Within DFT (r2SCAN), Rb3RhO4 [I4/mmm] (remark: the magnetic order is undecided) is found to have a maximum local magnetic moment of 0.76 μ_B, a μ_0M_s of 0.00 T and an energy of the lowest non-ferromagnetic order relative to the ferromagnetic state of -1 meV per magnetic atom.

Within r2SCAN+U, La2CoRuO6 [R-3] is found to have a maximum local magnetic moment of 2.56 μ_B, a μ_0M_s of 0.00 T and an energy of the lowest non-ferromagnetic order relative to the ferromagnetic state of -13 meV per magnetic atom.

BaLaNiRuO6 [I-4, No. 82] was studied in DFT (r2SCAN), where its maximum local magnetic moment equals 1.63 μ_B, its μ_0M_s equals 0.00 T and its energy of the lowest non-ferromagnetic order relative to the ferromagnetic state equals -11 meV per magnetic atom.

Within DFT (r2SCAN), UMoB4 [P6/mmm, No. 191] is found to have a maximum local magnetic moment of 1.03 μ_B, a μ_0M_s of 0.25 T, an unsigned degree of spin polarisation at EF of 23 % and an energy of the lowest non-ferromagnetic order relative to the ferromagnetic state of 9 meV per magnetic atom.

Within r2SCAN+rVV10, Li2VO2 [P-3m1, No. 164] is found to have a maximum local magnetic moment of 2.14 μ_B, a μ_0M_s of 0.00 T and an energy of the lowest non-ferromagnetic order relative to the ferromagnetic state of -229 meV per magnetic atom.

Ba2FeReO6 [P63mc, No. 186] was studied in DFT (r2SCAN), where its maximum local magnetic moment equals 3.58 μ_B, its μ_0M_s equals 0.26 T, its unsigned degree of spin polarisation at EF equals 100 % and its energy of the lowest non-ferromagnetic order relative to the ferromagnetic state equals 61.2 meV per magnetic atom. When Ba2FeReO6 (ordered double perovskite, Fm-3m) is measured, the saturation moment per atom is 0.3 μB (high-field magnetization).

Within DFT (r2SCAN), La2MgCrO6 [P-1, No. 2] is found to have a maximum local magnetic moment of 1.62 μ_B, a μ_0M_s of 0.00 T and an energy of the lowest non-ferromagnetic order relative to the ferromagnetic state of -4 meV per magnetic atom.

Within DFT (r2SCAN), LiCo3Rh4 [P4/mmm, No. 123] is found to have a maximum local magnetic moment of 2.44 μ_B, a μ_0M_s of 1.24 T, an unsigned degree of spin polarisation at EF of 67 % and an energy of the lowest non-ferromagnetic order relative to the ferromagnetic state of 208 meV per magnetic atom.